Calculated properties

r2SCAN+rVV10 shifted to the HSE06 gap run on Mg2Al2Te2Se3 (P-3m1) finished: refractive index for 589 nm light polarised normal to the c axis = 2.63, refractive index nc at 589 nm = 2.64
r²SCAN run on GaTi2S4 (Fd-3m) finished: occupied S 3p band center relative to the Fermi level = -4.53 eV
r²SCAN run on VAlGaInAs₄ (No. 6), uniaxial [100] strain of +0.8% finished: net magnetization = 0.25 μB per atom
MACE-MPA-0 (machine-learned potential) run on Ti₃Ta₂ (No. 12) (remark: doubtful: it relaxed to a cell whose proportions differ from the given one's by over 8%) finished: volume per atom = 17.6 Å³/atom
r²SCAN run on ScZrAl (I4mm) finished: length of lattice vector a = 3.185 Å, lattice parameter c = 12.40 Å, ρ_calc = 4.308 g/cm³, mean nearest-neighbour distance = 2.985 Å, closest atom–atom distance = 2.975 Å
r2SCAN+rVV10 run on C₂₄H₃₀F₈N₂O₆ (No. 2) finished: average electron effective mass = 4.80 m0
r2SCAN with hybrid band edges run on a-Ti₀.₈Si₀.₂O₁.₇₁N₀.₁₉/gallium nitride (remark: a learned potential made the glass) finished: valence band discontinuity (barrier for holes) = 0.765 eV
r²SCAN run on Al₆Zn₂Ag (No. 15) finished: hyperbolic spectral bandwidth Δ(ħω) = 0.00 eV, average imaginary part of the interband relative permittivity (800–2500 nm) = 120
HSE06 run on MnEuI₄ (No. 10) finished: theoretical E_gap = 2.57 eV
r²SCAN run on SrAu2GaGe (P4/nmm) finished: ε″ (interband, 3 eV) = 8.1, ε″ (interband, 5 eV) = 6.3
r²SCAN run on Ga₃Ti₅Sc (No. 193) finished: Curie–Weiss temperature = 10 K
SevenNet-0 (machine-learned potential) run on Au2Cu (I4/mmm), (001) surface, 22.9 Å film finished: surface energy = 0.70 J/m²
LDA run on YGe3 (Cmcm), (131) surface finished: surface energy = 1.09 J/m²
r²SCAN run on Y2ScMg (P4/mmm) finished: yttrium 4d occupation number per atom = 2.3, occupied Y 4d band center relative to the Fermi level = -0.99 eV, scandium 3d occupation number per atom = 1.7, occupied Sc 3d band center relative to the Fermi level = -0.73 eV
r²SCAN run on (100)-oriented TlRb₂Br₃ surface (No. 71), thickness t = 9.5 Å finished: surface electron affinity (EA) = 1.24 eV
r²SCAN run on Ni₂GeSi (No. 11) finished: temperature coefficient of resistance (TCR) at 300 K = 0.38 % per K, electrical resistivity at 77 K = 1.4 μΩ·cm, resistivity of a 8 nm nanowire along the most favorable of the three axes at 300 K = 19 μΩ·cm, current-weighted electron mean free path at 300 K = 13 nm, Drude lifetime τD at T = 300 K = 17 fs, electronic heat conductivity λe at 300 K by the Wiedemann–Franz–Lorenz law = 70 W/(m·K)
HSE06 run on SiSe₂ (silicon diselenide) (No. 122), silicon on the selenium site finished: (-/2-) CTL above the VBM = 3.08 eV, (-/2-) CTL below the CBM = 0.19 eV
r²SCAN run on CaInAlF6 (P312) finished: pressure coefficient of the band gap dE_g/dP = -110 meV/GPa, theoretical volumetric deformation potential of the energy gap = 3.16 eV, theoretical direct band gap deformation potential ∂Eg,dir/∂ln V = 2.91 eV, inverse volume compressibility = 28.9 GPa
PBEsol run on keatite (silica) (No. 96), uniaxial [110] strain of -3% finished: volume per atom = 14.4 Å³/atom; vs lab value: unstrained SiO2 (P41212): volume 13.34 Å³/atom (diffraction)
r2SCAN+rVV10 shifted to the HSE06 gap run on Ce₂OSBr₂ (No. 26) finished: refractive index na at 589 nm = 2.10, real part of the refractive index for E ∥ b at 589 nm = 2.06, refractive index nc at 589 nm = 2.13
r²SCAN run on wurtzite zinc oxide (No. 186), sodium dopant on a zinc site paired with the zinc vacancy finished: (2-/3-) CTL above the VBM = 0.95 eV
LDA run on AgMgCsTe₂ (No. 119) finished: formation enthalpy = -0.81 eV per atom
r²SCAN run on Sn₃O₄ (tritin tetroxide) (No. 55), cell parameters taken from Pb₃O₄ finished: mean nearest-neighbour distance = 2.137 Å, mean bond length between the Sn site and its 6 nearest neighbours = 2.488 Å
HSE06 run on RbTiO(PO4) (Pna21), Ba on Rb's site, site 4a at 0.12 0.78 0.25 (remark: further charges may be stable) finished: (+/0) CTL above the VBM = 3.93 eV, (+/0) CTL below the CBM = 0.86 eV